DFT results

C₃H₅ClN₂Se in P2₁/c was studied in r2SCAN+rVV10 (remark: doubtful), where its harmonic average of the effective mass of holes over crystal directions equals 3.393 mₑ.
B2Al3P5 in R3m was studied in mBJ, where its harmonic average of the effective mass of holes over crystal directions equals 0.411 mₑ.
CaAgSb in F-43m was studied in r2SCAN-L, where its harmonic average of the effective mass of holes over crystal directions equals 0.088 mₑ. Experiment gives CaAgSb (Pnma) a hole mass of 0.5 m_e (polycrystal, 323 K, Seebeck and Hall data).
Within DFT (r2SCAN), CdZn₃Mg₄Se₈ in C2 (uniaxially strained by +1.5% along [001]) is found to have a harmonic average of the effective mass of holes over crystal directions of 0.451 mₑ, a strain energy of 0.916 meV per atom and a σ (uniaxial, tension positive) of 0.834 GPa.